Computed values

compound  space group  functional  volume per atom [A^3/atom]  observed
Ga<sub>2</sub>ClBr<sub>5</sub>  Pm  PET-OMat-S+D3(BJ) (machine-learned potential)  32.8  -
NaH<sub>2</sub>AsO<sub>4</sub>·H<sub>2</sub>O  P2<sub>1</sub>/m  r2SCAN+rVV10  10.0  volume = 10.66 Å³/atom (diffraction)